Simulation summary

Formula & Space group & Case & Method & Remark & Result \\
\hline
monoclinic Cu₃Au₈Al₂ & C2/m & - & DFT-r2SCAN & - & nearest neighbours (Cu–Cu) 2.45 Å; nearest neighbours (Au–Al) 2.51 Å; nearest neighbours (Cu–Au) 2.53 Å \\
orthorhombic Sc₆Ru₅Si & Cmmm & - & DFT-r2SCAN & - & elastic constant (C44) 56.1 GPa; elastic constant (C55) 56.9 GPa; elastic constant (C66) 67.9 GPa \\
monoclinic Ag₂MgSiS₄ & Pc & - & a hybrid's calculation of manganese's light (HSE06 ΔSCF on r2SCAN+U's structure, scaled to measurement) & - & energy of Mn²⁺'s emission 2.068 eV \\
tetragonal HfPd₅Zn₄ & P4/mmm & - & DFT-r2SCAN & - & colour CIELAB (L*) 79; colour CIELAB (a*) 5; colour CIELAB (b*) 9; colour CIELAB (C*) 11 \\
monoclinic CrSbS₃ & P2₁/m & - & r2SCAN+rVV10 & - & quadrupole coupling size (Sb) 182 MHz; highest NQR line (Sb) 53.4 MHz \\
orthorhombic RbNa₂BO₃ & Pmmn & Pr_Na & r2SCAN with HSE06 band edges & further charges may be stable; 4f levels left out & transition level above valence band (+2/+1) 3.56 eV; transition level below conduction band (+2/+1) 1.29 eV; transition level above valence band (+1/0) 4.65 eV \\
orthorhombic BaLa₂NiO₅ & Immm & - & GW (G0W0 from r2SCAN) & - & calculated least direct gap 3.13 eV; calculated band gap with spin-orbit coupling 3.02 eV; quasiparticle weight at valence top 0.69; quasiparticle weight at conduction bottom 0.82 \\
monoclinic La₂Au₂Al₃ & C2/m & - & DFT-r2SCAN & - & mean Bader charge (La) 1.37 e; mean Bader charge (Au) -2.09 e; mean Bader charge (Al) 0.48 e \\
Ir6BeZnGa4 & P4mm & (103) surface & DFT-r2SCAN & - & surface energy 2.03 J/m2 \\
trigonal MnPdPtO₆ & P-31c & - & DFT-r2SCAN & - & energy above hull 139 meV/atom; cohesive energy 4.24 eV/atom; density 8.36 g/cm³; formation energy with spin-orbit coupling -0.910 eV/atom \\
BaAg2SiTe2Se2 & C2 & holes & r2SCAN+SOC & The undoped crystal's own electrons and holes change the coefficient by 10 μV/K or more up to 10¹⁸ per cm³ at 600 K and up to 10¹⁹ at 900 K, and the second set's often at heavier doping and lower temperature too. Those values hang on the gap, and on giving electrons and holes the same relaxation time. r2SCAN usually makes a gap too narrow. HSE06 gives these bands a gap of 0.93 eV & Seebeck coefficient at 300 K (doping 1e+18 per cm³) 371 μV/K; Seebeck coefficient at 300 K (doping 1e+19 per cm³) 184 μV/K; Seebeck coefficient at 300 K (doping 1e+20 per cm³) 55 μV/K \\
Sr3Mg2Ga9 & Immm & - & DFT-r2SCAN & - & mean Bader basin volume (Sr) 19.1 Å³; mean Bader basin volume (Mg) 7.8 Å³; mean Bader basin volume (Ga) 25.5 Å³ \\
cubic Cu₂ZrIn & Fm-3m & - & DFT-r2SCAN & - & highest mode slope 3.0 cm-1/GPa; highest mode Gruneisen parameter 2.04; least Gruneisen parameter of modes from 50 cm-1 2.0; bulk modulus 130 GPa \\
tetragonal LaCo₂Ga₂ & I4/mmm & - & DFT-r2SCAN & - & mean Bader charge (La) 1.50 e; mean Bader charge (Co) -0.39 e; mean Bader charge (Ga) -0.37 e \\
monoclinic ZnAl₂GeN₄ & Pm & - & DFT-PBEsol & - & lowest optical phonon at the zone centre (negative if imaginary) 136.3 cm⁻¹; mean electronic relative permittivity 5.383; long-wavelength refractive index (mean over directions) 2.320 \\
orthorhombic Na₁₁Zn₂O₈ & Pmm2 & - & DFT-r2SCAN & - & nearest neighbours (Zn–O) 1.94 Å; nearest neighbours (Na–O) 2.24 Å \\
monoclinic Hf₂TiIrO₈ & C2/m & - & vdW-DF2 & - & density of states within about 0.4 eV of the Fermi level 0.317 states/eV per atom; spin polarisation near the Fermi level -40.70 %; largest spin moment on one atom 0.606 μB \\
orthorhombic Li₄BrCl₃ & Amm2 & - & DFT-r2SCAN & - & mean electron effective mass 0.49 m_e \\
MnNi4Ge & C2/m & - & DFT-r2SCAN & - & elastic constant (C44) 114 GPa; elastic constant (C55) 64.7 GPa; elastic constant (C66) 107 GPa; elastic constant (C15) 31.4 GPa; elastic constant (C25) 5.1 GPa; elastic constant (C35) -28.8 GPa \\
orthorhombic Mg₂CdSeS₂ & Cmc2₁ & - & r2SCAN and r2SCAN+rVV10 & - & electronic permittivity 4.46; ionic permittivity 2.83; refractive index 2.11; birefringence 0.028; reflectance below the gap 0.128; electronic polarisability 18.7 Å³ per formula unit \\
trigonal AlAg & P-3m1 & 2 + 2 superlattice & DFT-r2SCAN & - & calculated band gap 0.00 eV \\
triclinic AuAlTe₂ & P-1 & - & r2SCAN+rVV10 shifted to the HSE06 gap & - & refractive index at 589 nm (at 12° from a) 3.32; refractive index at 589 nm (at 10° from c) 3.66; refractive index at 589 nm (nearly perpendicular to the ac plane) 4.12 \\
GaAlSeS & - & two-dimensional (2D) nanosheet, two layers, turned 180°, Se over S & DFT (LDA) & - & binding energy of the two layers 0.075 J/m² \\
tetragonal Ti₃TaCo₂ & P4/mmm & - & DFT-r2SCAN & metallic, and in good metals electrons carry most of the heat & bulk over shear modulus 2.17; longitudinal sound speed 5.56 km/s; transverse sound speed 2.97 km/s; mean sound speed 3.32 km/s; Debye temperature 403 K; minimum lattice thermal conductivity 1.1 W/(m K) \\